Calculated properties

BaSrS2 (R-3m) by HSEsol -> computed Eg^dir 3.36 eV, volumetric mass density 4.11 g cm⁻³, formation energy with respect to competing phases 13 meV/atom
YCuZnP2 (P3m1) by HSE06 hybrid DFT -> computed Eg^dir 1.39 eV
Cs2Np3O11 (P4mm) by r2SCAN meta-GGA -> computed Eg^dir 0.46 eV
sulfuryl dichloride (Fdd2) by HSE06 hybrid DFT -> computed Eg^dir 5.52 eV
CaZnOTe (P63mc) by HSE06 hybrid DFT -> computed Eg^dir 2.43 eV, volumetric mass density 4.78 g cm⁻³, formation energy with respect to competing phases 117 meV/atom
cobalt arsenide sulfide (Pmn21) by HSE06 hybrid DFT -> computed Eg^dir 1.77 eV
Na3Mg2NbO6 (C2/m) by HSE06 hybrid DFT -> computed Eg^dir 5.39 eV
K2Mg(TeO3)2 (R-3m) by r2SCANh -> computed Eg^dir 5.10 eV, computed band gap including spin-orbit coupling 5.08 eV, volumetric mass density 4.13 g cm⁻³
LiTlTe (F-43m) by HSE06 hybrid DFT -> computed Eg^dir 1.20 eV
PaOF3 (R3m) by HSE06 hybrid DFT -> computed Eg^dir 5.39 eV
LiAg2VO4 (I-42m) by HSE06 hybrid DFT -> computed Eg^dir 3.18 eV
neptunium(IV) fluoride (I422) by HSE06 hybrid DFT -> computed Eg^dir 3.90 eV, volumetric mass density 7.47 g cm⁻³ [measured: NpF4 (monoclinic, ZrF4 type, C2/c): density 6.8 g/cm³]
Li2TiS3 (C2/m) by DFT (PBE) -> computed Eg^dir 0.89 eV
Cs2AgZrF8 (P4/m) by r2SCAN meta-GGA -> computed Eg^dir 1.35 eV
Ba2InSbSe5 (Cmc21) by HSE06 hybrid DFT -> computed Eg^dir 2.03 eV
caesium tetrachloromercurate (Pnma) by HSE06 hybrid DFT -> computed Eg^dir 4.23 eV
Re3BeAlSi4 (Imm2) by HSE06 hybrid DFT -> computed Eg^dir 0.67 eV, volumetric mass density 10.35 g cm⁻³
γ-phosphorus(V) nitride by HSE06 hybrid DFT -> computed Eg^dir 4.02 eV
LiV2O5F (Cm) by HSE06 hybrid DFT -> computed Eg^dir 3.68 eV
Na2O (Fm-3m) by HSE06 hybrid DFT -> computed Eg^dir 3.50 eV
platinum(IV) selenide (P-3m1) by HSE06 hybrid DFT -> computed Eg^dir 1.27 eV
Ba2LaAg5S6 (C2/m) by HSE06 hybrid DFT -> computed Eg^dir 2.39 eV
dilithium telluride (P63/mmc) by HSE06 hybrid DFT -> computed Eg^dir 3.29 eV
Cs2RbNa2H5 (I4/mmm) by HSE06 hybrid DFT -> computed Eg^dir 3.96 eV
TlYS2 (P63/mmc) by HSE06 hybrid DFT -> computed Eg^dir 3.09 eV
defect stannite ZnIn2Se4 (I-42m) by HSE06 hybrid DFT -> computed Eg^dir 1.81 eV [measured: ZnIn2Se4 (I-42m): band gap 1.82 eV (film, 293 K, optical absorption)]
Li4(CN2)F2 (R-3m) by HSE06 hybrid DFT -> computed Eg^dir 5.53 eV, volumetric mass density 1.93 g cm⁻³, formation energy with respect to competing phases 31 meV/atom
MgMn4ZnAs4 (I-42m) by HSE06 hybrid DFT -> computed Eg^dir 1.61 eV
SrSnF4 (P4/nmm) by HSE06 hybrid DFT -> computed Eg^dir 4.64 eV
HgCr2Se4 (Fd-3m) by HSE06 hybrid DFT -> computed Eg^dir 0.66 eV, volumetric mass density 6.51 g cm⁻³ [measured: optical gap 0.84 eV (spinel, 298 K)]
2H-WSe2 (P63/mmc) by HSE06 hybrid DFT -> computed Eg^dir 1.93 eV [measured: smallest direct gap 1.62 eV (300 K, piezoreflectance)]
RaHfS3 (I4/mcm) by r2SCAN meta-GGA -> computed Eg^dir 1.38 eV